Computed values

When KBOS (space group Ima2) is calculated with r2SCAN+rVV10, the B0 is 19 GPa. We ran r²SCAN on Au3Ga2Sn (space group P63/mmc) and found that its B0 is 94 GPa. When Y3ScSb4 (space group Pm-3m) is calculated with GGA-PBEsol, the B0 is 66 GPa. We ran GGA-PBEsol on hcp Li (space group P63/mmc) and found that its B0 is 14 GPa. In the lab, Li (Im-3m) shows a bulk modulus of 11.1 GPa (293 K). When MoVC2 (space group R-3m) is calculated with GGA-PBEsol, the B0 is 343 GPa. We ran r2SCAN+rVV10 on BaYCuTe3 (space group Cmcm) and found that its B0 is 42 GPa. When CaMo2B6 (space group P6/mmm) is calculated with GGA-PBE, the B0 is 233 GPa. We ran GGA-PBEsol on wurtzite ZnS (space group P63mc) and found that its B0 is 79 GPa. Measurements on ZnS (P63mc) find a bulk modulus of 76 GPa (single crystal). When CrV2N3 (space group R-3m) is calculated with GGA-PBE, the B0 is 308 GPa. When CrAsO3 (space group P-31c) is calculated with r2SCAN+rVV10, the B0 is 49 GPa. When Ti(PO4)Cl (space group P4/nmm) is calculated with r2SCAN+rVV10, the B0 is 47 GPa. When C (space group Fd-3m) (at 8 GPa) is calculated with GGA-PBE, the B0 is 463 GPa. Experiment gives C (diamond, Fd-3m) at ambient pressure a bulk modulus of 442 GPa. When V2GaC (space group P63/mmc) is calculated with r²SCAN, the B0 is 189 GPa. When HfNbC2 (space group P-3m1) is calculated with GGA-PBEsol, the B0 is 256 GPa. When NiAs-type TiAs is calculated with PET-OMAD-S (machine-learned potential), the B0 is 117 GPa. We ran GGA-PBEsol on ScY2AlN4 (space group Cmmm) and found that its B0 is 179 GPa.